Computed values

Formula  Symmetry  Method  Result  experiment
CaSrNaGeN$_3$  C2/c  HSE06  calculated direct band gap 3.15 eV  -
tetragonal spinel NbZnLiO$_4$  P4$_3$22  HSEsol  calculated direct band gap 4.77 eV  -
SrHfO3  Pnma  r2SCAN0  calculated direct band gap 7.03 eV; crystallographic density D$_x$ 7.73 g/cm^3; energy above the convex hull of competing phases -50 meV per atom  density = 7.6 g/cm³ (orthorhombic perovskite); SrHfO3 (Pnma): band gap = 6.1 eV (film, spectroscopic ellipsometry)
C$_2$H$_3$N$_3$OS  P$\bar{1}$  HSE06  calculated direct band gap 4.45 eV; calculated energy gap including spin-orbit interaction 4.45 eV  -
Cs$_5$AtCl$_4$  I4/m  HSE06  calculated direct band gap 4.70 eV; calculated energy gap including spin-orbit interaction 4.05 eV; calculated SOC-corrected minimum direct gap 4.05 eV  -
Zn$_2$Ba$_2$As$_2$O  P$\bar{4}$m2  HSE06  calculated direct band gap 0.83 eV  -
CrMgF$_7$  Imma  r2SCAN+U  calculated direct band gap 0.89 eV  -
HfPbF$_6$  Cmme  r2SCAN  calculated direct band gap 5.71 eV; calculated energy gap including spin-orbit interaction 5.12 eV  -